Sr3Lu8O15 (Cm) | DD-r2SCANH with spin-orbit coupling | calculated E_gap 5.69 eV
tetragonal SrTl2Al2 (I4/mmm, tetragonal) | r2SCAN+rVV10 | magnetization M 0.00 μB per atom
hexagonal KMo3Te3 (P6_3/m, hexagonal) | r²SCAN | mass density 6.15 g/cm^3 | E_coh 4.10 eV/atom
Gd2Ni (Pnma) | PBE | highest magnetic moment on any atom 6.98 μB | saturation magnetisation μ_0M_s 0.00 T | absolute value of the spin polarization at EF 0.0 % | energy of the lowest non-ferromagnetic order relative to the ferromagnetic state -9 meV per magnetic atom
+1% strained Ir3Au/Ru/Rh(111) surface | RPBE | lowest swap energy with the first subsurface layer 0.11 eV | OH scaling-relation residual 0.11 eV | electrochemical dissolution potential 1.23 V
cubic K2NiVF6 (Fm-3m, cubic) | r2SCAN+U | calculated smallest valence-to-conduction band separation at the same k-point 2.71 eV
orthorhombic HfReTc (Imma, orthorhombic) | PBEsol | ω_log 14.0 meV | clean-limit London penetration depth 55 nm | clean-limit coherence length 15 nm | superconducting gap variation over the Fermi surface 33 % | twice the first moment of the Eliashberg function α²F(ω) 332 meV² | clean-limit depairing current density 216 MA/cm²
CsCl-type LaAg (Pm-3m, cubic) | r²SCAN | mass density 7.37 g/cm^3 | energy relative to competing phases 8 meV/atom | E_coh 3.66 eV/atom | DOS at EF 0.75 per eV per atom
Sc2S2ICl (Pmm2) | HSE06 | calculated smallest valence-to-conduction band separation at the same k-point 2.67 eV
hexagonal Ti3SnV2S4 (P-6m2, hexagonal) | PBE | shear modulus G 74 GPa | Young's modulus E 183 GPa
orthorhombic potassium cyanide (Imm2, orthorhombic) | r²SCAN (remark: without LO-TO splitting) | top zone-centre optical mode 2143 cm-1
rhombohedral elemental antimony (R-3m, rhombohedral), +2% biaxial strain parallel to (0001) | PBEsol | volume 30.4 Å^3/atom; vs experiment: unstrained Sb (R-3m): volume 29.96 Å³/atom (4 K, diffraction)
orthorhombic Rb2NiP2 (Cmcm, orthorhombic) | r2SCAN+rVV10 | volume 26.2 Å^3/atom
Al3N2Sb (P3m1) | PBEsol | formation energy from the elements -0.78 eV/atom
3C-SiC (F-43m), -1.2% uniaxial strain along [110] | PBEsol | minimum optical phonon frequency ω_min at the Γ point (imaginary modes negative) 788.4 cm-1
ScAl3 (Pm-3m), on the lattice of RhAl3 | r²SCAN | room-temperature resistivity 3.3 micro-ohm cm